Computed values

Calculations on CuSe2O5 (space group P21/c) with HSE06 hybrid DFT yield a largest unsigned sphere-projected magnetic moment among copper sites of 0.77 μB. Experimentally, CuSe2O5 (C2/c) has an ordered moment of 0.52 μB (for Cu, at 6 K, by neutron diffraction, on a single crystal).
Calculations on K2Zn3AcF12 (space group R-3m) with HSE06 hybrid DFT yield a largest unsigned sphere-projected magnetic moment among zinc sites of 0.10 μB.
With HSE06 hybrid DFT, we obtain for CrV2O6 (space group Pc) a largest unsigned sphere-projected magnetic moment among chromium sites of 2.38 μB and a largest unsigned sphere-projected magnetic moment among vanadium sites of 0.79 μB.
Calculations on Sr3Fe2HfO9 (space group P-3m1) with HSE06 hybrid DFT yield a largest unsigned sphere-projected magnetic moment among iron sites of 3.52 μB.
With HSE06 hybrid DFT, we obtain for AlCr2VO6 (space group R3) a largest unsigned sphere-projected magnetic moment among chromium sites of 2.43 μB and a largest unsigned sphere-projected magnetic moment among vanadium sites of 1.52 μB.
Calculations on CsCuAlF6 (space group Imma) with HSE06 hybrid DFT yield a largest unsigned sphere-projected magnetic moment among copper sites of 0.84 μB.
With HSE06 hybrid DFT, we obtain for CoTcF6 (space group R-3) a largest unsigned sphere-projected magnetic moment among cobalt sites of 2.65 μB and a largest unsigned sphere-projected magnetic moment among technetium sites of 1.77 μB.
With HSE06 hybrid DFT, we obtain for NiClF3 (space group P1) a largest unsigned sphere-projected magnetic moment among nickel sites of 1.66 μB, a largest unsigned sphere-projected magnetic moment among chlorine sites of 0.28 μB and a largest unsigned sphere-projected magnetic moment among fluorine sites of 0.16 μB.
Calculations on K3Mn4F12 (space group Im-3m) with HSE06 hybrid DFT yield a largest unsigned sphere-projected magnetic moment among manganese sites of 4.08 μB.
With HSE06 hybrid DFT, we obtain for PbCuMn2Cl8 (space group Cmmm) a largest unsigned sphere-projected magnetic moment among manganese sites of 4.47 μB and a largest unsigned sphere-projected magnetic moment among copper sites of 0.66 μB.
With HSE06 hybrid DFT, we obtain for Ca11Mn2N10 (space group Cm) a largest unsigned sphere-projected magnetic moment among manganese sites of 0.89 μB and a largest unsigned sphere-projected magnetic moment among nitrogen sites of 0.12 μB.
Calculations on Ca4ZnCoSi4O14 (space group P-4) with HSE06 hybrid DFT yield a largest unsigned sphere-projected magnetic moment among cobalt sites of 2.51 μB.